CaCuTeF (P4/nmm) was studied in r2SCAN with spin–orbit coupling, where its SOC-induced valence-band spin splitting equals 0.00 meV, its k-linear spin-splitting coefficient of the valence band equals 0.00 eV Å, its conduction-electron spin splitting equals 0.00 meV and its SOC-induced spin-splitting parameter α (conduction band) equals 0.00 eV Å. Y2NBi (P4/nmm) (+1% biaxial strain in the (110) plane) was studied in PBEsol, where its theoretical E$_{g}$ equals 0.00 eV. Hg1 Mg1 Se1 Te1 (Pmm2) was studied in HSE06, where its mean atomic volume equals 31.1 A^3/atom. Cu1 La1 S3 Sn1 (P2$_{1}$/m) was studied in r2SCAN, where its ⟨q$_{Bader}$⟩(La) equals 1.86 e, its ⟨q$_{Bader}$⟩(Cu) equals 0.44 e, its ⟨q$_{Bader}$⟩(Sn) equals 1.11 e and its ⟨q$_{Bader}$⟩(S) equals -1.14 e. Within r2SCAN+U, Cl8 Cr1 In3 Li3 (C2/m) is found to have an E$_{form}$ of -1.43 eV per atom. Within r2SCAN, Ag3 Al1 Ga2 Se6 (I$\bar{4}$) (evaluated at temperature T = 300 K) is found to have a κ$_{lat}$ (a axis) of 0.75 W m⁻¹ K⁻¹, a lattice thermal conductivity along the b axis of 0.75 W m⁻¹ K⁻¹ and a c-axis lattice thermal conductivity of 0.66 W m⁻¹ K⁻¹. The vacancy-Mg pair (v$_\text{N}$–Mg$_\text{B}$) in c-BN was studied in HSE06, where its double acceptor level (-/2-) above E$_{v}$ equals 5.70 eV and its double acceptor level (-/2-) below E$_{c}$ equals 0.10 eV. amorphous Si90Ta10 oxynitride with 40% N was studied in r2SCAN (remark: a learned potential made the glass), where its energy of formation equals -2.039 eV per atom. Within r2SCAN, Al2 Cu4 Mg1 Ti1 (P4/mmm) is found to have an interband ε$_{2}$ at 0.5 eV of 21, an interband ε$_{2}$ at 0.75 eV of 28, an interband ε$_{2}$ at 1 eV of 27, an interband ε$_{2}$ at 1.25 eV of 27, an interband ε$_{2}$ at 1.5 eV of 24 and an interband ε$_{2}$ at 2 eV of 17. ordered Hg$_{0.5}$Zn$_{0.5}$Te (I$\bar{4}$2d) (at 3 GPa) was studied in PET-OMAD-S (machine-learned potential), where its mean atomic volume equals 29.3 A^3/atom. Sc6Hf2Zr (P-6m2) was studied in r2SCAN, where its mean Bader atomic volume of scandium equals 19.2 Å³, its mean Bader atomic volume of hafnium equals 33.6 Å³ and its mean Bader atomic volume of zirconium equals 33.8 Å³. Nb1 Po1 Rb3 Se3 (R3m) was studied in r2SCAN+rVV10, where its magnitude of the Nb quadrupole coupling constant equals 17.6 MHz, its position of the highest-frequency peak in the niobium NQR spectrum equals 2.94 MHz, its EFG tensor eigenvalue V$_{zz}$ for Po equals 28.0 ×10²¹ V/m², its η$_{Q}$(Po) equals 0.00, its EFG tensor eigenvalue V$_{zz}$ for Se equals 3.71 ×10²¹ V/m² and its η$_{Q}$(Se) equals 0.37. As measured, Y2SiO5 (C2/c) has a = 14.406, b = 6.728, c = 10.421 Å (diffraction, on the paper's own axes). Within LDA, X2-Y$_{2}$SiO$_{5}$ is found to have a lattice parameter a of 14.306 Å, a unit cell dimension b of 6.607 Å, a lattice parameter c of 10.235 Å and a unit-cell angle β of 122.30 deg. Electrons in CaAl2Si2-type BaCd2As2 (P-3m1) was studied in r2SCAN with spin–orbit coupling (remark: The undoped crystal's own electrons and holes change the coefficient by 10 μV/K or more up to 10¹⁸ per cm³ at 900 K, and the second set's often at heavier doping and lower temperature too. Those values hang on the gap, and on giving electrons and holes the same relaxation time. r2SCAN usually makes a gap too narrow. HSE06 gives these bands a gap of 0.88 eV), where its Seebeck coefficient at 900 K and a carrier concentration of 1e+18 cm⁻³ equals -393 μV/K, its Seebeck coefficient at 900 K and a carrier concentration of 1e+19 cm⁻³ equals -307 μV/K and its Seebeck coefficient at 900 K and a carrier concentration of 1e+20 cm⁻³ equals -132 μV/K. Ni1 Sb1 V1 (P6$_{3}$/mmc) was studied in SevenNet-0 (machine-learned potential), where its VRH shear modulus G equals 28.34 GPa, its polycrystalline Young's modulus (Hill) equals 79.08 GPa, its highest phonon frequency at q = 0 for the cell used in the calculation equals 227.7 1/cm, its isotropic Poisson ratio (VRH) equals 0.395, its longitudinal sound speed in the polycrystalline material equals 4.352 km/s and its shear sound speed (polycrystalline) equals 1.812 km/s. Within r2SCAN, Ca1 Ge1 Si1 (P2/m) is found to have an interband ε$_{2}$ at 3 eV of 21 and an interband ε$_{2}$ at 5 eV of 11.